## monoclinic Mn5B2 (C2/c, No. 15), ε = +3% along [010], all other strain components zero
PBEsol+DMFT results
coefficient of the T-linear term in the electronic heat capacity: 41.419 mJ/(mol K²)

## trigonal Sn3TiS7Te (P3m1, No. 156)
PBEsol+DMFT results
coefficient of the T-linear term in the electronic heat capacity: 2.94 mJ/(mol K²)

## FeNi2Te4 (C2/m), +1% biaxial strain in the (100) plane, other dimensions held
PBEsol+DMFT results
coefficient of the T-linear term in the electronic heat capacity: 21.973 mJ/(mol K²)

## cubic RuIrGa2 (Fm-3m, No. 225)
PBEsol+DMFT results
coefficient of the T-linear term in the electronic heat capacity: 2.672 mJ/(mol K²)

## MoPdCoNiGe2 (P4mm), 1 + 1 superlattice
PBEsol+DMFT results
coefficient of the T-linear term in the electronic heat capacity: 13.866 mJ/(mol K²)

## tetragonal CuNiSb (P4/nmm, No. 129), in the RhNiSb lattice
PBEsol+DMFT results
coefficient of the T-linear term in the electronic heat capacity: 5.211 mJ/(mol K²)

## rhombohedral Nb2AlC (R-3m, No. 166)
PBEsol+DMFT results
coefficient of the T-linear term in the electronic heat capacity: 5.488 mJ/(mol K²)
lab value: Nb2AlC (MAX phase, P63/mmc): Sommerfeld coefficient = 6 mJ/(mol K²) (low-temperature heat capacity)

## trigonal TiZnB (P-3m1, No. 164)
PBEsol+DMFT results
coefficient of the T-linear term in the electronic heat capacity: 2.658 mJ/(mol K²)

## orthorhombic Co5Al3 (Cmmm, No. 65)
PBEsol+DMFT results
coefficient of the T-linear term in the electronic heat capacity: 149.60 mJ/(mol K²)

## hexagonal molybdenum phosphide (MoP) (P6_3/mmc, No. 194)
PBEsol+DMFT results
coefficient of the T-linear term in the electronic heat capacity: 2.288 mJ/(mol K²)
lab value: MoP (P-6m2): Sommerfeld coefficient = 2.38 mJ/(mol K²) (from the heat capacity, on a single crystal)

## TaMoN2 (P-3m1)
PBEsol+DMFT results
coefficient of the T-linear term in the electronic heat capacity: 4.568 mJ/(mol K²)

## cubic MgNi3O4 (Pm-3n, No. 223)
PBEsol+DMFT results
coefficient of the T-linear term in the electronic heat capacity: 64.456 mJ/(mol K²)

## tetragonal YRu2SiP (I4mm, No. 107)
PBEsol+DMFT results
coefficient of the T-linear term in the electronic heat capacity: 4.030 mJ/(mol K²)

## CoPt3Al4 (R3)
PBEsol+DMFT results
coefficient of the T-linear term in the electronic heat capacity: 17.672 mJ/(mol K²)

## tetragonal ZrTaNbN (P4mm, No. 99), 1:1 superlattice
PBEsol+DMFT results
coefficient of the T-linear term in the electronic heat capacity: 5.636 mJ/(mol K²)

## cubic Co5Se8 (F-43m, No. 216), (001) facet, 4.8 Å thick film
PBEsol+DMFT results
coefficient of the T-linear term in the electronic heat capacity: 23.07 mJ/(mol K²)

## tetragonal SrCoZnP (P4/nmm, No. 129), (101) facet, 3.5 Å thick film
PBEsol+DMFT results
coefficient of the T-linear term in the electronic heat capacity: 10.796 mJ/(mol K²)

## TaTi2AlB (P4/mmm)
PBEsol+DMFT results
coefficient of the T-linear term in the electronic heat capacity: 8.125 mJ/(mol K²)

## tetragonal RuPt (P4/mmm, No. 123), shear strain of +6.75% between the [100] and [001] directions
PBEsol+DMFT results
coefficient of the T-linear term in the electronic heat capacity: 7.990 mJ/(mol K²)

## rhombohedral Nb2ZnAl3 (R-3m, No. 166)
PBEsol+DMFT results
coefficient of the T-linear term in the electronic heat capacity: 4.578 mJ/(mol K²)

## orthorhombic RuIrO4 (Pmn2_1, No. 31), (001) in-plane biaxial strain of +1.2%
PBEsol+DMFT results
coefficient of the T-linear term in the electronic heat capacity: 11.484 mJ/(mol K²)

## Co3GaAl2 (I4/mmm), I4/mmm order with 67% unlike pairs
PBEsol+DMFT results
coefficient of the T-linear term in the electronic heat capacity: 7.008 mJ/(mol K²)

## monoclinic ZrVS3Se (Pm, No. 6), uniaxial strain ∥ [010]: +0.75%
PBEsol+DMFT results
coefficient of the T-linear term in the electronic heat capacity: 28.590 mJ/(mol K²)

## orthorhombic LaNi2PN (Cmcm, No. 63)
PBEsol+DMFT results
coefficient of the T-linear term in the electronic heat capacity: 9.795 mJ/(mol K²)